body-centered tetragonal elemental tin [I4/mmm]; r²SCAN (remark: metallic, and in good metals electrons carry most of the heat); Pugh's ratio B/G 4.50; longitudinal speed of sound 3.00 km/s; speed of sound (transverse waves) 1.24 km/s; mean sound speed 1.41 km/s; Debye temperature 139 K; minimum lattice thermal conductivity κ_min 0.34 W/(m·K); vs experiment: Sn (I41/amd): longitudinal speed of sound = 3.32 km/s (polycrystal, 295 K), transverse speed of sound = 1594 m/s, or 1.594 km/s (293 K), Debye temperature = 200 K (low-temperature value)
Ca2Pt2Ag [Immm]; r²SCAN (remark: metallic, and in good metals electrons carry most of the heat); Pugh's ratio B/G 2.86; longitudinal speed of sound 3.76 km/s; speed of sound (transverse waves) 1.84 km/s; mean sound speed 2.06 km/s; Debye temperature 221 K; minimum lattice thermal conductivity κ_min 0.53 W/(m·K)
NiRh9Ir2 [P4/mmm]; r²SCAN (remark: metallic, and in good metals electrons carry most of the heat); Pugh's ratio B/G 1.78; longitudinal speed of sound 6.00 km/s; speed of sound (transverse waves) 3.40 km/s; mean sound speed 3.78 km/s; Debye temperature 472 K; minimum lattice thermal conductivity κ_min 1.3 W/(m·K)
TaMoFe4 [P-3m1]; r²SCAN (remark: metallic, and in good metals electrons carry most of the heat); Pugh's ratio B/G 1.89; longitudinal speed of sound 5.68 km/s; speed of sound (transverse waves) 3.16 km/s; mean sound speed 3.52 km/s; Debye temperature 443 K; minimum lattice thermal conductivity κ_min 1.2 W/(m·K)
Cr5C2 [C2/c]; r²SCAN (remark: metallic, and in good metals electrons carry most of the heat); Pugh's ratio B/G 1.25; longitudinal speed of sound 7.10 km/s; speed of sound (transverse waves) 4.41 km/s; mean sound speed 4.86 km/s; Debye temperature 679 K; minimum lattice thermal conductivity κ_min 2.0 W/(m·K)
C12H12ClNO3 [P-1]; r²SCAN+rVV10; Pugh's ratio B/G 2.42; longitudinal speed of sound 3.80 km/s; speed of sound (transverse waves) 1.96 km/s; mean sound speed 2.20 km/s; Debye temperature 308 K; minimum lattice thermal conductivity κ_min 0.95 W/(m·K)
MgZrPd2 [Fm-3m]; r²SCAN (remark: metallic, and in good metals electrons carry most of the heat); Pugh's ratio B/G 3.28; longitudinal speed of sound 4.87 km/s; speed of sound (transverse waves) 2.27 km/s; mean sound speed 2.55 km/s; Debye temperature 294 K; minimum lattice thermal conductivity κ_min 0.78 W/(m·K)
Zr6PdGa [Pm-3]; r²SCAN (remark: metallic, and in good metals electrons carry most of the heat); Pugh's ratio B/G 2.63; longitudinal speed of sound 4.72 km/s; speed of sound (transverse waves) 2.37 km/s; mean sound speed 2.66 km/s; Debye temperature 289 K; minimum lattice thermal conductivity κ_min 0.70 W/(m·K)
YCuMgTe3 [P21/m]; r²SCAN+rVV10; Pugh's ratio B/G 2.00; longitudinal speed of sound 3.62 km/s; speed of sound (transverse waves) 1.98 km/s; mean sound speed 2.21 km/s; Debye temperature 221 K; minimum lattice thermal conductivity κ_min 0.48 W/(m·K)
Sr2PdSnO6 [P21/c]; r²SCAN; Pugh's ratio B/G 2.21; longitudinal speed of sound 6.29 km/s; speed of sound (transverse waves) 3.34 km/s; mean sound speed 3.73 km/s; Debye temperature 476 K; minimum lattice thermal conductivity κ_min 1.3 W/(m·K)
MgSb4Te7 [P-3m1]; r²SCAN+rVV10; Pugh's ratio B/G 1.64; longitudinal speed of sound 3.12 km/s; speed of sound (transverse waves) 1.81 km/s; mean sound speed 2.01 km/s; Debye temperature 188 K; minimum lattice thermal conductivity κ_min 0.37 W/(m·K)
Sc2MnAuC [P4/mmm]; r²SCAN (remark: metallic, and in good metals electrons carry most of the heat); Pugh's ratio B/G 1.53; longitudinal speed of sound 5.58 km/s; speed of sound (transverse waves) 3.30 km/s; mean sound speed 3.65 km/s; Debye temperature 432 K; minimum lattice thermal conductivity κ_min 1.1 W/(m·K)
Th3Si2 [P4/mbm]; r²SCAN (remark: metallic, and in good metals electrons carry most of the heat); Pugh's ratio B/G 1.77; longitudinal speed of sound 4.08 km/s; speed of sound (transverse waves) 2.32 km/s; mean sound speed 2.57 km/s; Debye temperature 260 K; minimum lattice thermal conductivity κ_min 0.56 W/(m·K)
Th5Pb3 [P63/mcm]; r²SCAN (remark: metallic, and in good metals electrons carry most of the heat); Pugh's ratio B/G 2.26; longitudinal speed of sound 3.21 km/s; speed of sound (transverse waves) 1.69 km/s; mean sound speed 1.89 km/s; Debye temperature 177 K; minimum lattice thermal conductivity κ_min 0.36 W/(m·K)
Y3Mg3CuAu2 [P-62m]; r²SCAN (remark: metallic, and in good metals electrons carry most of the heat); Pugh's ratio B/G 2.70; longitudinal speed of sound 4.04 km/s; speed of sound (transverse waves) 2.01 km/s; mean sound speed 2.26 km/s; Debye temperature 239 K; minimum lattice thermal conductivity κ_min 0.57 W/(m·K)
manganese(II) metasilicate clinopyroxene; r²SCAN+U; Pugh's ratio B/G 1.72; longitudinal speed of sound 6.23 km/s; speed of sound (transverse waves) 3.56 km/s; mean sound speed 3.96 km/s; Debye temperature 522 K; minimum lattice thermal conductivity κ_min 1.5 W/(m·K)
Ca3RuN3 [Cmcm]; r²SCAN; Pugh's ratio B/G 1.67; longitudinal speed of sound 6.56 km/s; speed of sound (transverse waves) 3.78 km/s; mean sound speed 4.20 km/s; Debye temperature 500 K; minimum lattice thermal conductivity κ_min 1.3 W/(m·K)
Y2Co2Ga3 [C2/m]; r²SCAN (remark: metallic, and in good metals electrons carry most of the heat); Pugh's ratio B/G 1.95; longitudinal speed of sound 4.70 km/s; speed of sound (transverse waves) 2.59 km/s; mean sound speed 2.89 km/s; Debye temperature 332 K; minimum lattice thermal conductivity κ_min 0.82 W/(m·K)
Ti5MoNi4 [P4/mmm]; r²SCAN (remark: metallic, and in good metals electrons carry most of the heat); Pugh's ratio B/G 3.50; longitudinal speed of sound 5.81 km/s; speed of sound (transverse waves) 2.64 km/s; mean sound speed 2.98 km/s; Debye temperature 369 K; minimum lattice thermal conductivity κ_min 1.1 W/(m·K)
SrSF [Cmce]; r²SCAN; Pugh's ratio B/G 2.06; longitudinal speed of sound 5.12 km/s; speed of sound (transverse waves) 2.78 km/s; mean sound speed 3.10 km/s; Debye temperature 340 K; minimum lattice thermal conductivity κ_min 0.80 W/(m·K)
C11H9ClN2O2 [P-1]; r²SCAN+rVV10; Pugh's ratio B/G 2.38; longitudinal speed of sound 3.60 km/s; speed of sound (transverse waves) 1.87 km/s; mean sound speed 2.09 km/s; Debye temperature 288 K; minimum lattice thermal conductivity κ_min 0.87 W/(m·K)
SrIrSi2 [Cmcm]; r²SCAN (remark: metallic, and in good metals electrons carry most of the heat); Pugh's ratio B/G 2.46; longitudinal speed of sound 4.80 km/s; speed of sound (transverse waves) 2.47 km/s; mean sound speed 2.76 km/s; Debye temperature 305 K; minimum lattice thermal conductivity κ_min 0.74 W/(m·K)
Ca3WN3 [Cmcm]; r²SCAN (remark: metallic, and in good metals electrons carry most of the heat); Pugh's ratio B/G 1.64; longitudinal speed of sound 5.62 km/s; speed of sound (transverse waves) 3.26 km/s; mean sound speed 3.62 km/s; Debye temperature 423 K; minimum lattice thermal conductivity κ_min 1.0 W/(m·K)
Ti6Nb2Al [C2/m]; r²SCAN (remark: metallic, and in good metals electrons carry most of the heat); Pugh's ratio B/G 3.61; longitudinal speed of sound 5.71 km/s; speed of sound (transverse waves) 2.57 km/s; mean sound speed 2.90 km/s; Debye temperature 334 K; minimum lattice thermal conductivity κ_min 0.91 W/(m·K)
MgCrP2O7 [P-1]; r²SCAN+U; Pugh's ratio B/G 1.45; longitudinal speed of sound 6.25 km/s; speed of sound (transverse waves) 3.74 km/s; mean sound speed 4.14 km/s; Debye temperature 543 K; minimum lattice thermal conductivity κ_min 1.5 W/(m·K)
platinum monogermanide (PtGe) [C2/m]; r²SCAN; Pugh's ratio B/G 4.58; longitudinal speed of sound 3.84 km/s; speed of sound (transverse waves) 1.58 km/s; mean sound speed 1.79 km/s; Debye temperature 207 K; minimum lattice thermal conductivity κ_min 0.59 W/(m·K); vs experiment: PtGe (orthorhombic MnP-type, Pnma): Debye temperature = 274 K (ceramic, calorimetric, low-temperature specific heat fit below 6 K)
CaY3Zn4 [P4/mmm]; r²SCAN (remark: metallic, and in good metals electrons carry most of the heat); Pugh's ratio B/G 1.52; longitudinal speed of sound 4.59 km/s; speed of sound (transverse waves) 2.72 km/s; mean sound speed 3.01 km/s; Debye temperature 316 K; minimum lattice thermal conductivity κ_min 0.69 W/(m·K)
BaLaZnRuO6 [P1]; r²SCAN; Pugh's ratio B/G 2.57; longitudinal speed of sound 5.73 km/s; speed of sound (transverse waves) 2.90 km/s; mean sound speed 3.25 km/s; Debye temperature 414 K; minimum lattice thermal conductivity κ_min 1.2 W/(m·K)
Hf5Mn4Fe [P4/mmm]; r²SCAN (remark: metallic, and in good metals electrons carry most of the heat); Pugh's ratio B/G 1.59; longitudinal speed of sound 3.88 km/s; speed of sound (transverse waves) 2.27 km/s; mean sound speed 2.51 km/s; Debye temperature 292 K; minimum lattice thermal conductivity κ_min 0.71 W/(m·K)
Y3CP [Cmcm]; r²SCAN (remark: metallic, and in good metals electrons carry most of the heat); Pugh's ratio B/G 1.57; longitudinal speed of sound 5.88 km/s; speed of sound (transverse waves) 3.45 km/s; mean sound speed 3.82 km/s; Debye temperature 412 K; minimum lattice thermal conductivity κ_min 0.93 W/(m·K)
Ag2Zn3F8 [C2/m]; r²SCAN; Pugh's ratio B/G 8.01; longitudinal speed of sound 3.81 km/s; speed of sound (transverse waves) 1.25 km/s; mean sound speed 1.42 km/s; Debye temperature 176 K; minimum lattice thermal conductivity κ_min 0.61 W/(m·K)
indium sulphide (In2S3) [P21/m]; r²SCAN; Pugh's ratio B/G 2.83; longitudinal speed of sound 3.15 km/s; speed of sound (transverse waves) 1.55 km/s; mean sound speed 1.74 km/s; Debye temperature 176 K; minimum lattice thermal conductivity κ_min 0.40 W/(m·K)